Computed values

With DFT (r2SCAN), we obtain for La2MgIn5 (space group I4/mmm) an In–In nearest-neighbor distance of 3.35 angstrom, a La–In nearest-neighbor distance of 3.35 angstrom and a Mg–In nearest-neighbor distance of 3.35 angstrom.
Calculations on Pd5SnSe (space group P4/mmm) with DFT (r2SCAN) yield a Pd–Se nearest-neighbor distance of 2.58 angstrom, a Pd–Pd nearest-neighbor distance of 2.81 angstrom and a Pd–Sn nearest-neighbor distance of 2.81 angstrom.
With HSE12+SOC, we obtain for the (110) surface of Ti2NbCN2 (space group I4mm) (4.3 Å film) a work function of 2.7 eV.
With r2SCAN+rVV10, we obtain for a CaTiO3(010) (Pnma)/ZnO(11-20) (P63mc) junction a work of separation of 2.29 J/m^2, a minimum atom–atom distance between film and substrate of 1.94 angstrom and an interfacial dipole of 0.0879 eV.
With DFT (r2SCAN), we obtain for Mn2Si (space group Immm) a DOS(EF) of 0.49 per eV per atom.
With r2SCAN+SOC, we obtain for hole carriers in stannite Cu2ZnSiS4 (space group I-42m) a thermoelectric power at 300 K and a carrier density of 1e+18 cm⁻³ of 563 μV K⁻¹, a thermoelectric power at 300 K and a carrier density of 1e+19 cm⁻³ of 368 μV K⁻¹, a thermoelectric power at 300 K and a carrier density of 1e+20 cm⁻³ of 190 μV K⁻¹ and a thermoelectric power at 300 K and a carrier density of 1e+21 cm⁻³ of 90 μV K⁻¹.
Calculations on Na2Sr(CO3)2 (space group R-3) with DFT (r2SCAN) yield a volume per atom of 13 Å³ per atom.
With r2SCAN+U, we obtain for Ni2As2O7 (space group P1) a largest local spin moment inside an integration sphere of 1.73 μ_B.
With DFT (r2SCAN), we obtain for Ca2Bi2O5 (space group P21/c) a modulus of rigidity of 29.9 GPa, a Young's modulus of 76.8 GPa, a Poisson's ratio of 0.29, a crystal density of 6.77 g/cm^3, a bulk modulus under hydrostatic loading of 47.0 GPa and an elastic anisotropy (universal index) of 1.8. In experiments on Ca2Bi2O5 (P-1), the density is 6.468 g/cm³ (from XRD lattice parameters).
Calculations on Ba2PbO3 (space group P-1) with DFT (r2SCAN) yield a u_rms(Ba) along a at 298 K of 0.119 angstrom, a Ba rms displacement from equilibrium along b, ⟨u_b²⟩^(1/2), at 298 K of 0.104 angstrom, a u_rms,∥c(Ba, 298 K) of 0.100 angstrom, a u_rms(Pb) along a at 298 K of 0.103 angstrom, a Pb rms displacement from equilibrium along b, ⟨u_b²⟩^(1/2), at 298 K of 0.111 angstrom and a u_rms,∥c(Pb, 298 K) of 0.102 angstrom.
With DFT (r2SCAN), we obtain for Ca2MgRuO6 (space group C2/m) a ΔHf of -2.4 eV atom⁻¹.
With DFT (r2SCAN), we obtain for NdPtGa (space group Pnma) a mean net atomic charge of Nd from Bader analysis of 1.56 e, a mean net atomic charge of Pt from Bader analysis of -1.64 e and a mean net atomic charge of Ga from Bader analysis of 0.09 e.
With DFT (r2SCAN), we obtain for ZrNb2AlB8 (space group P6/mmm) a magnitude of e²qQ/h at the Nb site of 24.5 MHz, a highest Nb NQR frequency of 4.08 MHz, an EFG tensor eigenvalue Vzz for Al of 0.84 ×10²¹ V/m², an aluminum electric field gradient (EFG) asymmetry parameter of 0.00, a magnitude of e²qQ/h at the Al site of 2.98 MHz and a highest Al NQR frequency of 0.894 MHz.
With DFT (r2SCAN), we obtain for FeCoCu2Be3 (space group I4mm) a crystal density of 6.73 g/cm^3, an E_coh of 4.21 eV atom⁻¹ and a DOS at the Fermi level of 0.306 per eV per atom.
Calculations on Sr2Cr3O8 (space group P-1) (at a temperature of 600 K) with r2SCAN+U yield a phonon frequency at which cumulative κ_lat reaches 50% of the total of 60 1/cm and a phonon frequency at which cumulative κ_lat reaches 90% of the total of 206 1/cm.
Calculations on Sc2AgGa3 (space group P3m1) with DFT (r2SCAN) yield a Drude plasma energy ħΩ_p of 2.48 eV, a root-mean-square Fermi velocity of 4.51 ×10⁵ m/s, an interconnect figure of merit ρλ of 37.0 ×10⁻¹⁶ Ω m², a minimum plasma frequency of 1.67 eV, a plasma frequency along the direction where it is highest of 2.80 eV and a figure of merit ρλ along the optimal transport axis of 29.7 ×10⁻¹⁶ Ω m².
With SevenNet-l3i5 (machine-learned potential), we obtain for BeAg2TiSe4 (space group I-42m) a volume per atom of 24 Å³ per atom.
With hybrid DFT (HSE06), we obtain for In2Al4As5Bi (space group P3m1) (-0.75% biaxial strain in the (0001) plane) a lattice strain Δd/d0 of the (0001) planes of 0.355 %.
Calculations on Zr3Co (space group Cmcm) with DFT (r2SCAN) yield an unscreened plasma energy of the conduction electrons of 2.08 eV, a minimum unscreened ħω_p over polarizations of 1.63 eV, a lowest plasmon frequency of 16.25 eV, a plasmonic figure of merit −ε′/ε″ at 633 nm of 0.03, a solar energy absorption of an opaque layer of 39 % and a VLT (10 nm film) of 18 %.
With HSE06+D3(BJ), we obtain for C48H26N20 (space group P-1) (under 4.5 GPa) (remark: doubtful: the gap is so narrow that the bands may be crossed or inverted) a theoretical smallest valence-to-conduction band gap at the same k-point of 0.253 eV.
With DFT (r2SCAN), we obtain for Sc5Rh4Cu (space group P4/mmm) a volume per atom of 17 Å³ per atom.
Calculations on Zr6SnSb (space group Amm2) with DFT (r2SCAN) yield a L* value of 78, a CIELAB a* of 0.00, a b* of 5 and a C* of 5.
Calculations on HgZn4SSe4 (space group R3m) with DFT (LDA) (remark: doubtful: the gap is so narrow that the bands may be crossed or inverted) yield a theoretical smallest valence-to-conduction band gap at the same k-point of 0.049 eV.
With r2SCAN+rVV10 with HSE06 band edges, we obtain for a Co substitutional on Mg (Co(Mg)) in ordered Mg0.25Cd0.75Te (space group I-42m) a (−1/0) level relative to the valence band maximum of 1.67 eV and a (−1/0) level's depth below the conduction band minimum of 0.34 eV.
With SCAN, we obtain for monticellite (CaMgSiO4) (space group Pnma) a volume per atom of 12 Å³ per atom. In experiments on CaMgSiO4 (Pnma), the volume is 12.20 Å³/atom (diffraction).
Calculations on Ta6RuCo (space group Pm-3) with hybrid DFT (HSE06) yield a ΔHf of -0.1 eV atom⁻¹.
With DFT (r2SCAN), we obtain for FePd6Ag (space group P4/mmm) a Drude plasma energy ħΩ_p of 5.77 eV, a root-mean-square Fermi velocity of 4.86 ×10⁵ m/s, an interconnect figure of merit ρλ of 9.36 ×10⁻¹⁶ Ω m², a minimum plasma frequency of 5.54 eV, a plasma frequency along the direction where it is highest of 5.88 eV and a figure of merit ρλ along the optimal transport axis of 8.89 ×10⁻¹⁶ Ω m².
With DFT (r2SCAN), we obtain for FePd2Au3 (space group P-1) an average QTAIM atomic volume of Fe of 11.0 Å^3, an average QTAIM atomic volume of Pd of 15.6 Å^3 and an average QTAIM atomic volume of Au of 17.7 Å^3.
Calculations on the (221) Ba3Al7Si16 surface (space group P-43n) with DFT (r2SCAN) (remark: perhaps lowered by a distortion) yield a specific surface energy of 0.9 J/m^2.
With PET-MAD-S 1.6 (machine-learned potential), we obtain for the (010) BaSbAs surface (space group P21/m) (film 8.5 angstroms in thickness) a specific surface energy of 0.4 J/m^2.
Calculations on the S vacancy (V(S)) in Cs3AsS4 (space group Pnma) (Wyckoff 4c, x = 0.21, y = 0.25, z = 0.75) with r2SCAN+rVV10 with HSE06 band edges (remark: further charges may be stable; From another starting structure this defect rearranged the whole cell, so a lower form exists, its energies are upper limits, and its levels may be wrong) yield a ZPL energy for electron capture by the +1 charge state of 2.50 eV, a structural relaxation energy after a defect of charge +1 captures an electron of 0.89 eV, a mean phonon energy of the q → q − 1 electron-capture transition with q = +1 of 34 meV, a lower bound on the Huang–Rhys factor S for electron capture in charge state +1 of 26.3, a classical CC-diagram barrier to nonradiative electron trapping by a defect of charge +1 of 0.73 eV and a vertical emission energy for radiative electron capture by the +1 state of 1.61 eV.
With r2SCAN+rVV10, we obtain for a-Ta0.84Te0.16O2.42 (remark: a learned potential made the glass) a mass per unit volume of 7.201 g/cm^3, a Young's modulus of 88.491 GPa, an average cation CN of 5.337, an average bond length of 1.952 angstrom and a formation energy relative to the pure elements of -2.748 eV atom⁻¹.